Calculated properties

1. Bi3 Sb2 Se1 [No. 164], on the lattice of Bi3Sb2Te: SCAN calculated E_gap 0.00 eV
2. Ge2 O7 Pb2 Tl2 [No. 164]: HSE06 calculated E_gap 3.53 eV
3. Al3 As1 P2 [No. 119]: HSE06 calculated E_gap 2.18 eV
4. P2 S6 Zn2 [No. 2]: HSE06 calculated E_gap 3.77 eV [measured: P2 S6 Zn2 (C2/m): band gap = 3.5 eV]
5. C16H14ClNO3S [No. 1]: HSE06 calculated E_gap 3.29 eV
6. B2 F8 In1 Mn1 [No. 164]: HSE06 calculated E_gap 0.69 eV
7. Sb2 Te3 [No. 164], +1% uniaxial strain along [1-100]: M05-2X calculated E_gap 2.41 eV [measured: unstrained Sb2 Te3 (R-3m): band gap = 0.28 eV]
8. intermetallic Mo5Ru3 [No. 123]: HSEsol calculated E_gap 0.00 eV
9. Nb5Se8 [P63/mmc]: r2SCAN calculated E_gap 0.00 eV
10. rubidium cerium yttrium sulfide Rb2CeY2S6 [No. 12]: HSE06 calculated E_gap 2.58 eV
11. francium rubidium vanadium fluoride Fr2RbVF6 [No. 166]: HSE06 calculated E_gap 3.70 eV
12. C1 Cs1 O3 Rb1 [No. 15]: HSE06 calculated E_gap 5.52 eV
13. hafnium antimonide Hf3Sb2 [No. 166]: HSE06 calculated E_gap 0.00 eV
14. intermetallic Ir4PtAl5 [No. 123]: HSE06 calculated E_gap 0.00 eV
15. lanthanum copper manganese selenide LaCuMnSe3 [No. 11]: HSE06 calculated E_gap 1.54 eV
16. intermetallic VCrPt6 [No. 123], +1.5% biaxial strain in the (001) plane, other dimensions held: r2SCAN calculated E_gap 0.00 eV
17. intermetallic VPtGa (110) surface [No. 107], 5.9 Å film: HSE06 calculated E_gap 0.00 eV
18. rubidium lithium beryllium hydride RbLi2Be2H7 [No. 62]: HSE06 calculated E_gap 5.37 eV
19. Ge1 Nb2 Si1 Ta1 [No. 26], 4 + 4 superlattice: r2SCAN calculated E_gap 0.00 eV
20. Au1 Ge1 S2 Se1 [No. 12]: HSE06+D3(BJ) calculated E_gap 0.00 eV
21. Mo3 Nb1 Se6 Te2 [No. 156], +0.8% biaxial strain in the (0001) plane: v2-sregTM calculated E_gap 0.00 eV
22. La2 Ni1 Rh2 Sc1 Sn3 [No. 38]: r2SCAN calculated E_gap 0.00 eV
23. niobium selenide Nb2Se [No. 129]: r2SCAN+rVV10 calculated E_gap 0.00 eV
24. K1 N1 O3 Si2 [No. 182]: HSE06 calculated E_gap 5.59 eV